Simulation summary

| compound | symmetry | system | theory | phonon thermal conductivity [W/m-K] | isotopically pure lattice thermal conductivity [W/m-K] | phonon thermal conductivity for a grain size of 100 nm [W/m-K] | thermal diffusivity α (lattice only) [mm²/s] | constant-volume heat capacity [MJ/(m³ K)] | specific-heat-weighted anharmonic phonon linewidth in percent of frequency | measured |
|---|---|---|---|---|---|---|---|---|---|---|
| ZnSnAsP | I212121 | at 300 K | DFT (r2SCAN) | 24 | 25 | 6.4 | 15 | 1.60 | 0.86 | ZnSnAsP (alloy, I-42d): thermal conductivity = 2.3 W/(m K) (300 K, flash thermal diffusivity) |